DFT results

At the PBEsol on HSE06 bands+SOC level, ordered Sc0.5Al0.5N (space group #123) (under uniaxial strain of +1.2% in the [110] direction) (remark: doubtful) shows an electron mobility at 300 K (mean over directions) of 351.1 cm²/(V s), an electron mobility at 300 K (along the stress) of 451.1 cm²/(V s), an electron mobility at 300 K (across the stress, on average) of 301.2 cm²/(V s), a hole mobility at 300 K (mean over directions) of 246.5 cm²/(V s), a hole mobility at 300 K (along the stress) of 260.6 cm²/(V s) and a hole mobility at 300 K (across the stress, on average) of 239.4 cm²/(V s). According to r2SCAN+U+rVV10, manganese trihydroxide (space group #1) has a formation energy of -1.40 eV per atom. Experimentally, Mn(OH)3 (amorphous) has a formation enthalpy of -212 kcal/mol (298 K). At the DFT-PBE level, antifluorite dilithium telluride shows a bulk modulus of 26 GPa. At the DFT-r2SCAN level, ZnK4As2 (space group #166) shows a highest vibration at Γ, without the longitudinal shift of 330 cm⁻¹, a frequency of the strongest Raman line of 74 cm⁻¹, a scattering efficiency of the strongest Raman line above 50 cm⁻¹ of 435.4 10⁻⁹ per cm and steradian, a scattering efficiency of all the Raman lines above 50 cm⁻¹, longitudinal ones aside of 786.8 10⁻⁹ per cm and steradian and a share of the strongest Raman line in the spectrum's area of 55 %. According to DFT-PBE, 3C-carborundum (space group #216) (under uniaxial strain of -1.2% in the [110] direction) has a hole mass (harmonic mean over directions) of 0.502 m_e, an energy relative to the unstrained cell of 2.184 meV/atom and a uniaxial stress, positive in tension of -5.717 GPa. Experimentally, unstrained SiC (3C, F-43m) has a hole mass of 0.45 m_e. At the DFT-r2SCAN level, the (001) surface of YB12 (space group Fm-3m) (3.7 Å film) shows a density of states within about 0.2 eV of the Fermi level of 0.332 states/eV per atom. According to DFT-r2SCAN, ordered CuFeTe0.5S1.5 (space group #5) has a magnetic moment of 0.00 μB per atom. At the DFT-HSE06 level, NbS2IBr (space group P-1) shows a calculated least direct gap of 2.30 eV. According to DFT-PBEsol, ordered AlSb0.5P0.5 (space group #115) has a volume of 24.6 Å³ per atom. At the DFT-r2SCAN level, Zn7Sr3Ba2 (space group #189) shows a share of sunlight that a flat surface absorbs of 34 %, a plasmonic quality −ε1/ε2 at 633 nm of 1.29, a reflectance at 633 nm of 74 %, a transmittance of daylight through a film 10 nm thick of 46 % and a contrast of the reflectance between polarisations at 633 nm of 11 points. At the PET-MAD-S 1.6+D3(BJ) (machine-learned potential) level, TiSiC2 (space group #160) shows a lowest optical phonon at the zone centre (negative if imaginary) of 197.6 cm⁻¹, a mean lattice thermal conductivity at 300 K of 156.3 W/(m K), a lattice thermal conductivity across the c axis at 300 K of 175.3 W/(m K), a lattice thermal conductivity along the c axis at 300 K of 118.4 W/(m K) and a mean lattice thermal conductivity at 300 K with a single isotope of each element of 179.1 W/(m K). At the DFT-HSE06 level, CuCsF3 (space group #15) shows a calculated least direct gap of 4.91 eV and a density of 4.34 g/cm³. At the r2SCAN+rVV10 level, ScTlSe2 (space group #166) shows a density of 6.59 g/cm³, an energy above competing phases of -45 meV/atom and a cohesive energy of 4.45 eV/atom. According to DFT-r2SCAN, PdAu2Cd2 (space group I4/mmm) has a volume of 17.8 Å³ per atom. At the DFT-PBE level, rock-salt NbC (space group Fm-3m) (at 2.5 GPa) shows a volume of 11.3 Å³ per atom. As measured, NbC (Fm-3m) at ambient pressure has a volume of 11.16 Å³/atom (diffraction). At the r2SCAN+U level, double perovskite WCoBa2O6 shows a density of 7.59 g/cm³ and an energy above competing phases of -44 meV/atom. At the RPBE level, scandium orthoaluminate (space group #155) shows a calculated smallest direct gap of 4.515 eV. According to r2SCAN+rVV10, ZrPtSe4 (space group #164) has a density of 7.09 g/cm³, an energy above competing phases of 4 meV/atom and a cohesive energy of 4.82 eV/atom. At the PET-OMAD-S (machine-learned potential) level, Hf2Ni2SnGe (space group P-4m2) shows a shear modulus (Hill average) of 73.23 GPa, a Young's modulus (Hill average) of 186.7 GPa, a highest zone-centre vibration of the computed cell of 251.0 cm⁻¹, an energy of mixing from HfNiSn and HfNiGe in the F-43m structure of 23.27 meV/atom, a Poisson's ratio (Hill average) of 0.275 and a longitudinal speed of sound in a polycrystal of 4.707 km/s. According to r2SCAN+D4, AgHCO3 (space group #2) has a density of 4.43 g/cm³ and an energy above competing phases of -13 meV/atom. According to DFT-PBEsol, zinc-blende CdS (space group F-43m) has a volume of 24.6 Å³ per atom. Experimentally, it has a volume of 24.81 Å³/atom (diffraction). At the PBE+rVV10L level, WMoHfC2 (space group #160) (remark: doubtful: it includes the strain energy of another functional's geometry) shows a formation energy of -0.23 eV per atom. According to DFT-PBE, ReMn2 (space group Cmcm) has a magnetic moment of 0.00 μB per atom. At the r2SCAN+U level, Cr4AlLiO8 (space group #216) shows a density of 4.46 g/cm³ and an energy above competing phases of -3 meV/atom.